Calculated properties

Calculations on InAl2P2As [#119] with PBE+D3 yield an orientationally averaged effective hole mass (harmonic average) of 0.251 m₀.

Calculations on SrPt3In2 [#191] with r2SCAN yield a net magnetization of 0.00 μ_B/atom.

Calculations on NdMg2Ni [#63] with r2SCAN yield a ΔH_f of -0.20 eV/atom.

Calculations on NaLiWO4 [#74] with r2SCAN yield a static ε_r of 15.7.

Calculations on ordered Mg0.5Cd0.5O [#166] with r2SCAN yield a largest principal effective mass of holes of 2.10 m₀, an energy separation between the highest and second-highest valence bands at the VBM k-point of 1.23 eV, a smallest splitting between the lowest and next conduction bands near the conduction band minimum of 4.69 eV and a smallest energy separation to the next band among states near the valence band maximum of 0.00 eV.

Calculations on Li3Mg3Ge2Si [#189] with PBE yield a D_calc of 2.81 g cm⁻³, an energy relative to competing phases of 32 meV atom⁻¹, a cohesion energy of 2.63 eV/atom and an electronic density of states at the Fermi level N(E_F) of 0.29 per eV per atom.

With PET-OMAD-S (machine-learned potential), we obtain for anatase titanium dioxide [#141] (remark: without LO-TO splitting) a maximum zone-center phonon frequency (no LO-TO splitting) of 612 cm^-1. When it is measured, the highest zone-centre phonon is 639 cm⁻¹ (anatase, powder, Raman).

Calculations on Zn(OH)F (zinc hydroxyfluoride) [#62] with the Bethe-Salpeter equation (on r2SCAN's bands) yield a total oscillator strength of the first bright excitonic transition of 0.29 per nm³, a singlet–triplet energy gap ΔE_ST of 85.0 meV, a polarization-maximized oscillator strength of the lowest bright excitonic transition of 0.9 per nm³, a lowest singlet exciton binding energy from the Bethe–Salpeter equation of 0.647 eV and an energy separation from S_1 to the first bright excitonic state of 60 meV.